With DFT-HSE06, we obtain for cubic Laves phase TaCr₂ ((111) plane strained biaxially by +2.25%, remaining dimensions unchanged) a computed bandgap of 0.00 eV.
Calculations on MgHg3S2Se2 (R3m) with DFT-HSE06 yield a computed bandgap of 0.00 eV.
Calculations on N (Cmcm, No. 63) (uniaxially strained by +1.5% along [010]) with B1WC yield a computed bandgap of 9.24 eV. As measured, N2 (Pa-3) has an optical gap of 8.5 eV (film, 6 K, VUV absorption).
Calculations on LaCu16Ga8Al7Te32 (P1) (no spin) with HSEsol yield a computed bandgap of 1.49 eV.
Calculations on SiSeS (P4̄m2, No. 115) with rev-vdW-DF2 yield a computed bandgap of 0.38 eV.
With DFT-HSE06, we obtain for Fe₂UO₆ (P3̄1m, No. 162) a computed bandgap of 3.04 eV.
With r²SCAN+D3(BJ), we obtain for CuAuBi₂Te₆ (Cm, No. 8) a computed bandgap of 0.37 eV.
Calculations on stannite-type Ag₂ZnSnS₄ with DFT-HSE06 yield a computed bandgap of 1.35 eV.
With DFT-HSE06, we obtain for a (0001)-oriented surface of MgNiO₃ (R3̄, No. 148) (13.5-Å-thick slab) a computed bandgap of 2.79 eV.
Calculations on Nb3SeBr4Cl3 (P3m1) with r²SCAN+rVV10 yield a computed bandgap of 0.98 eV.
Calculations on GaAlN2 (P4/mmm) with DFT-PBEsol yield a computed bandgap of 1.04 eV.
Calculations on CsRbTe (P4/nmm, No. 129) with DD-RSH-CAM yield a computed bandgap of 3.69 eV.
With DFT-HSE06, we obtain for Y₃BiS₆ (R3̄, No. 148) a computed bandgap of 2.86 eV.
Calculations on CuBrCl4 (C2/c) with DFT-HSE06 yield a computed bandgap of 1.21 eV.
Calculations on LaCoPoO₆ (P312, No. 149) (under biaxial strain of +4.5% in the (0001) plane) with DFT-HSE06 yield a computed bandgap of 2.33 eV.
With DFT-HSE06, we obtain for InGaS3 (P61) (at 3 GPa) a computed bandgap of 3.38 eV. As measured, InGaS3 (P61) at ambient pressure has a band gap of 2.73 eV (imaging spectroscopic ellipsometry).